Calculated properties

| compound | symmetry | theory | volume per atom [Å³ per atom] | lab value |
|---|---|---|---|---|
| FeSi2 | #136 | DFT-PBEsol | 14.4 | FeSi2 (P4/mmm): volume = 12.47 Å³/atom (diffraction) |
| KCo2Cl6 | C2/c | r2SCAN+U+rVV10 | 28.2 | - |
| usovite-type Fe2CuCaBa2F14 | - | r2SCAN+U | 13.7 | volume = 13.65 Å³/atom (diffraction) |
| K2GeO6H6 | #148 | DFT-r2SCAN | 9.7 | - |
| Sn2Pd3Ag3 | #160 | LAK | 18.7 | - |
| ordered Al0.25Ga0.75P0.5As0.5 | #8 | PBEsol+D3 | 21.4 | - |
| CdBa2O3 | #164 | optB88-vdW | 18.5 | - |
| CaMgZn2In | I-4m2 | HSE03 | 22.8 | - |
| Zn6IrCa2 | #164 | DFT-HSE06 | 18.4 | - |
| AlAg2 | #189 | PET-OMat-S (machine-learned potential) | 16.9 | - |
| PuCe2La3N6 | #12 | DFT-r2SCAN | 17.1 | - |
| Fe2RhO6 | P42/mnm | r2SCAN+U | 10.2 | - |